r2SCAN gives CaRh<sub>2</sub>P<sub>2</sub> [I4/mmm] an average DOS within approximately ±0.2 eV of the Fermi level of 0.552 states/eV per atom, a direction-averaged ω<sub>p</sub> of 2.941 eV, an in-plane Drude plasma frequency of 2.372 eV, a Drude ħω_p (c-axis component) of 3.832 eV, a directionally averaged resistivity–mean free path product of 21.98 10⁻¹⁶ Ω m² and a ρλ perpendicular to the c-axis of 31.73 10⁻¹⁶ Ω m².

PBEsol predicts that TaNbC [P-3m1] (2 + 2 superlattice) has an E<sub>form</sub> of -0.61 eV/atom.

PBEsol gives ordered W<sub>0.5</sub>Mo<sub>0.5</sub>Si<sub>2</sub> [P4/mmm] an elastic constant C<sub>33</sub> of 543.6 GPa, an elastic constant C<sub>44</sub> of 207.7 GPa, a Hill-averaged Poisson ratio of 0.168, a polycrystalline P-wave velocity of 7.714 km s⁻¹, a transverse acoustic velocity v<sub>T</sub> in polycrystalline form of 4.875 km s⁻¹ and a Debye characteristic temperature from elastic data of 673.5 K.

PET-MAD-S 1.6 (machine-learned potential) predicts that BaPb<sub>2</sub>As<sub>2</sub> [P-3m1] has an E<sub>form</sub> of -0.56 eV/atom.

r2SCAN predicts that ordered Rb<sub>0.5</sub>K<sub>0.5</sub>BiO<sub>3</sub> [R-3] has a net magnetization of 0.00 Bohr magnetons per atom.

HSE06 gives LuGaO<sub>3</sub> [P6<sub>3</sub>/mmc] a calculated direct band gap of 4.54 eV and a D<sub>calc</sub> of 8.12 g/cc. Experimentally, LuGaO3 (phase not stated) has a density of 8.8 g/cm³.

VASP (PBEsol) predicts that WSe<sub>2</sub> doped to 10^17.1 cm⁻³ with tantalum, grown at 600 °C in 10^−3.5 bar of hydrogen with the anion chemical potential a fraction 0.3 of the way from the anion-poor to the anion-rich limit, and subsequently annealed at 425 °C has a log₁₀ of the hole density in cm⁻³ of 17.02, a thermal ionisation energy of the acceptor of 0.0789 eV, a decimal logarithm of the solubility in atoms per cubic centimetre of 20.89 and a dopant chemical potential relative to saturation of -1.18 eV.

r2SCAN, averaged at 300 K predicts that hexagonal Li2O2 [P63/mmc] has a ⟨m<sub>h</sub>*⟩ of 3.78 m_e.

r2SCAN+rVV10 predicts that RbTlI<sub>6</sub> [Pmn2<sub>1</sub>] has an E<sub>form</sub> of -0.64 eV/atom.

G0W0 from r2SCAN (with r2SCAN's spin-orbit coupling added) predicts that RbAuBr4 [P21/c] has a minimum vertical band gap from one-shot GW with spin-orbit coupling of 3.27 eV and a calculated energy difference between the lowest direct and fundamental quasiparticle gaps (G₀W₀ including spin–orbit coupling) of 0.03 eV.

LDA predicts that a two-dimensional structure of Sb<sub>2</sub>Se<sub>2</sub>Te (parallel-stacked bilayer, Se on top of Te) has a bilayer E<sub>bind</sub> per unit area of 0.317 J m-2.

mBJ gives Cd2TeSe [P-4m2] (-2.4% biaxial strain in the (110) plane) a calculated E<sub>gap</sub> of 1.58 eV.

r2SCAN+rVV10 predicts that Ge<sub>2</sub>As<sub>2</sub>Se<sub>5</sub> [P-3m1] has a net magnetization of 0.00 Bohr magnetons per atom.

r2SCAN gives NbCo<sub>2</sub>Al [P4/mmm] (fixed NbRu<sub>2</sub>Al cell) an average DOS within approximately ±0.2 eV of the Fermi level of 0.463 states/eV per atom, an average electron speed at the Fermi level of 3.518 10⁵ m/s, a spin polarization near E<sub>F</sub> of 57.21 % and a maximum atom-resolved spin moment of 1.343 Bohr magnetons. In the lab, unstrained NbCo2Al (Fm-3m) shows an ordered moment of 0.67 μB (for Co).

r2SCAN+rVV10 fit to orders predicts that Na3Mn3SbP2 [P4/nmm] (transition: Néel) has a spin-wave bandwidth (total-energy mapping method) of 207 meV.

PET-MAD-S 1.6 (machine-learned potential) gives RbSnAs [P63mc] a minimum optical phonon frequency ω<sub>min</sub> at the Γ point (imaginary modes negative) of 37.00 cm-1, a directionally averaged lattice thermal conductivity κ<sub>L</sub> at room temperature of 2.245 W/(m K), an in-plane (⊥ c) lattice thermal conductivity at room temperature of 2.542 W/(m K), a c-axis κ<sub>lat</sub> at room temperature of 1.651 W/(m K) and an isotopically pure lattice thermal conductivity κ<sub>pure</sub> at room temperature, averaged over x, y and z of 2.269 W/(m K).